Computed values

rVV10 predicts that C15 HfV2 (remark: from a calculation that gave no moduli) has an elastic constant C11 of 145 GPa, an elastic constant C12 of 148 GPa, an elastic constant C13 of 148 GPa, an elastic constant C33 of 145 GPa, an elastic constant C44 of 0.8 GPa and an elastic constant C66 of 0.8 GPa. Measurements on it find a C11 of 128 GPa (Laves C15, 200 K), a C12 of 102 GPa (Laves C15, 200 K) and a C44 of 17 GPa (200 K, sound velocity).
DFT-r2SCAN predicts that the (11-20) face of HfNiGa in #189 (Ga-terminated, with 2 Hf beneath) has a work function of 3.99 eV.